Calculated properties

Task: estimate the r2SCAN meta-GGA result for Rb2CO3 (P21/c).
Answer: crystal density 3.55 g/cc, formation energy with respect to competing phases -289 meV per atom and E$_{coh}$ 4.82 eV/atom
Measurements on it find a density of 3.545 g/cm³.

Q: What does r2SCAN meta-GGA give for monoclinic LuTlNa$_2$O$_4$ (P2/m)?
A: The crystal density is 7.66 g/cc, the formation energy with respect to competing phases is 21 meV per atom and the E$_{coh}$ is 4.61 eV/atom.

Q: What does r2SCAN meta-GGA give for cubic SnCo$_2$Li (Fm$\bar{3}$m)?
A: The cell volume per atom is 13 Å3/atom.

Task: estimate the PET-OMAD-S (machine-learned potential) result for hexagonal SnKP (P6$_3$/mmc).
Answer: enthalpy of formation -0.1 eV/atom

Q: What does DFT (PBEsol) give for rock-salt RbI (Fm-3m)?
A: The cell volume per atom is 49 Å3/atom.
Experiment gives it a volume of 49.21 Å³/atom (diffraction).

Q: What does r2SCAN meta-GGA give for rhombohedral FeCuSe$_2$ (R3m)?
A: The crystal density is 5.42 g/cc and the E$_{coh}$ is 3.71 eV/atom.
Experiment gives FeCuSe2 (eskebornite, Pm-3m) a density of 5.35 g/cm³ (directly measured).

Q: What does DFT-LDA give for the (11$\bar{2}$0) trigonal Hg$_2$CdTe$_3$ surface (P3m1) (9.2 Å film)?
A: The E$_{vac}$ − E$_{VBM}$ is 5.3 eV.

Q: What does DFT-LDA give for ZrHfC2 (P-6m2) (remark: doubtful: it includes the strain energy of another functional's geometry)?
A: The enthalpy of formation is -0.8 eV/atom.

Task: estimate the HSE06 hybrid DFT result for rhombohedral Al$_6$PAs$_4$Sb (R3).
Answer: calculated lowest direct bandgap 2.229 eV

Q: What does r²SCAN+rVV10 give for tetragonal Sn$_2$AgF$_5$ (I4/mmm)?
A: The calculated energy band gap is 3.6 eV.

Task: estimate the r²SCAN+rVV10 result for tetragonal Pb$_4$BaSe$_5$ (I4/mmm).
Answer: enthalpy of formation -1.0 eV/atom

Q: What does HSEsol give for NiAs-type NiTe?
A: The calculated energy band gap is 0.0 eV.

Task: estimate the DFT (PBEsol) result for galena (PbS).
Answer: ν$_H$ 0.268, longitudinal wave speed c$_L$ in a polycrystal 3.678 km/s, polycrystalline transverse sound velocity 2.072 km/s and Debye temperature from elastic constants 232.7 K
Experiment gives it a Poisson's ratio of 0.27 (polycrystal, PECS sintered), a longitudinal speed of sound of 3450 m/s (300 K, ultrasonic pulse-echo), a transverse speed of sound of 1900 m/s (300 K, ultrasonic pulse-echo) and a Debye temperature of 227 K (200 K, calorimetric).

Q: What does optB86b-vdW give for trigonal ordered MoTe$_{0.5}$Se$_{1.5}$ (P3m1)?
A: The enthalpy of formation is -0.6 eV/atom.

Q: What does BLYP give for BaAlGeH (P3m1) (-1% biaxial strain in the (0001) plane)?
A: The strain-induced change in total energy is 1.663 meV per atom and the avg. in-plane stress (+ = tension) is -1.221 GPa.

Q: What does DFT (PBEsol) give for rocksalt LiCl (Fm$\bar{3}$m)?
A: The ν$_H$ is 0.224, the longitudinal wave speed c$_L$ in a polycrystal is 5.548 km/s, the polycrystalline transverse sound velocity is 3.307 km/s and the Debye temperature from elastic constants is 430.6 K.
Experiment gives LiCl (Fm-3m) a Poisson's ratio of 0.245 (298 K), a longitudinal speed of sound of 5.273 km/s (rock salt, 295 K, Hill average of single-crystal constants, ultrasonic pulse), a transverse speed of sound of 3.06 km/s (at 298 K) and a Debye temperature of 429 K (from elastic constants, ultrasonic elastic constants at low temperature).

Task: estimate the HSE06 hybrid DFT result for cubic MoCaBa$_2$O$_6$ (Fm$\bar{3}$m).
Answer: calculated energy band gap 3.5 eV

Task: estimate the r²SCAN+rVV10 result for orthorhombic In$_2$CsC$_4$ (Pmma).
Answer: crystal density 4.34 g/cc, formation energy with respect to competing phases 67 meV per atom, E$_{coh}$ 5.35 eV/atom and total DOS at the Fermi energy 0.38 per eV per atom

Task: estimate the r²SCAN+U result for orthorhombic VMnO$_4$ (Imma).
Answer: highest magnetic moment on any atom 3.28 Bohr magnetons, saturation magnetization 0.00 T and lowest energy among non-FM spin configurations, referenced to FM -36 meV per magnetic atom

Task: estimate the r2SCAN meta-GGA result for cubic Cu$_3$CaGe$_4$O$_{12}$ (Im$\bar{3}$).
Answer: K$_0$ 235 GPa

Task: estimate the DFT (PBE) result for orthorhombic Ga$_2$Os (Fddd).
Answer: crystal density 12.54 g/cc, formation energy with respect to competing phases 80 meV per atom and E$_{coh}$ 4.70 eV/atom

Q: What does DFT (PBEsol) give for SnGeSi4 (Imm2)?
A: The a is 3.997 Å, the lattice parameter b is 4.003 Å, the lattice parameter c is 17.00 Å, the crystal density is 3.709 g/cc, the mean NN distance is 2.424 Å and the minimum interatomic distance excluding H atoms is 2.385 Å.

Q: What does r²SCAN+rVV10 give for delafossite CuYO$_2$ (R$\bar{3}$m)?
A: The crystal density is 5.05 g/cc, the formation energy with respect to competing phases is 36 meV per atom and the E$_{coh}$ is 6.16 eV/atom.

Task: estimate the r2SCAN meta-GGA result for Y2Cu2Al (Cmmm).
Answer: enthalpy of formation -0.4 eV/atom